DFT-r2SCAN run on MnNi4Ga3 (R-3m), (0001) slab, top layer half a layer of Ni, then Ga finished: γ_avg = 1.53 J/m^2, mean tensile surface stress averaged over in-plane directions = 2.3 N/m
r2SCAN + spin-orbit coupling run on V4OF11 (P1) finished: spin part of the magnetisation = 0.41 T
DFT-r2SCAN run on L12 VPd3, (001) biaxial strain, ε = -1% finished: largest local spin magnetic moment μ_spin = 1.645 μB
DFT-r2SCAN run on Y4GaSb (C2/c) finished: PDOS(E_F) of yttrium 4d orbitals per eV per atom of Y = 0.81, PDOS(E_F) of gallium 4s orbitals per eV per atom of Ga = 0.012, PDOS(E_F) of gallium 4p orbitals per eV per atom of Ga = 0.21, PDOS(E_F) of antimony 5s orbitals per eV per atom of Sb = 0.010, PDOS(E_F) of antimony 5p orbitals per eV per atom of Sb = 0.074
r2SCAN+rVV10 run on Sr2IrGa (R3m) finished: reflectance at a wavelength of 450 nm = 51 %, reflectance at a wavelength of 550 nm = 47 %, reflectance at a wavelength of 633 nm = 41 %, reflectance at a wavelength of 650 nm = 42 %
DFT-r2SCAN run on Ru2Ir (Pnma) finished: wavelength of the dip in reflectivity = 670 nm, R_min at the reflectivity dip = 64 %
r2SCAN+rVV10 run on 1T-TiSe2 (P-3m1) finished: unit-cell parameter a = 3.541 Å, lattice constant c = 6.086 Å; vs observed: a = 3.539, c = 6.008 Å (1T high-temperature phase, single crystal, 300 K, synchrotron single-crystal XRD)
r2SCAN+U run on CrZrSbO6 (P42nm) finished: E(VB) − E(VB−1) in the spin channel of the valence-band maximum = 0.00 eV
DFT-r2SCAN run on Al2GeO5 (Cmcm) finished: shear modulus = 108 GPa, Young modulus = 279 GPa, Poisson's ratio = 0.29, D_calc = 4.35 g/cm³, modulus of hydrostatic compression = 217 GPa, universal anisotropic index = 0.45
r2SCAN+rVV10 run on RbNaZn2Sb2 (P-3m1) finished: stiffness coefficient c11 = 101 GPa, stiffness coefficient c12 = 28.9 GPa, stiffness coefficient c13 = 10.8 GPa, stiffness coefficient c33 = 28.8 GPa, stiffness coefficient c44 = 14.9 GPa, stiffness coefficient c14 = 4.8 GPa
r2SCAN + spin-orbit coupling run on ZrSnO4 (Cmmm), electrons finished: S at carrier concentration 1e+18 cm⁻³ and T = 300 K = -378 μV/K, S at carrier concentration 1e+19 cm⁻³ and T = 300 K = -190 μV/K, S at carrier concentration 1e+20 cm⁻³ and T = 300 K = -58 μV/K
r2SCAN with HSE06 band edges run on Ca9CdO10 (C2/m), Li-on-Ca substitution, Wyckoff position 2a (0, 0, 0) (remark: further charges may be stable) finished: unpaired-electron count n_unp at a net charge of 0 = 1, unpaired-electron count n_unp at a net charge of -1 = 0.00
PBE0 run on rock-salt rubidium iodide finished: Debye characteristic temperature = 109 K; vs observed: Debye temperature 119 K
r2SCAN+rVV10 run on SrPdSb3 (Pbcm) finished: N(E_F) with SOC = 0.44 per eV per atom
r2SCAN + spin-orbit coupling run on scandium(III) fluoride (P6/mmm), electrons finished: S at carrier concentration 1e+18 cm⁻³ and T = 900 K = -814 μV/K, S at carrier concentration 1e+19 cm⁻³ and T = 900 K = -616 μV/K, S at carrier concentration 1e+20 cm⁻³ and T = 900 K = -418 μV/K, S at carrier concentration 1e+21 cm⁻³ and T = 900 K = -221 μV/K
DFT-r2SCAN run on ScTi2N3 (P-3m1), spin-orbit: if heavy finished: ρ(300 K) for 8 nm × 8 nm wire (r2SCAN, SOC-corrected where applicable) = 34.9 uOhm cm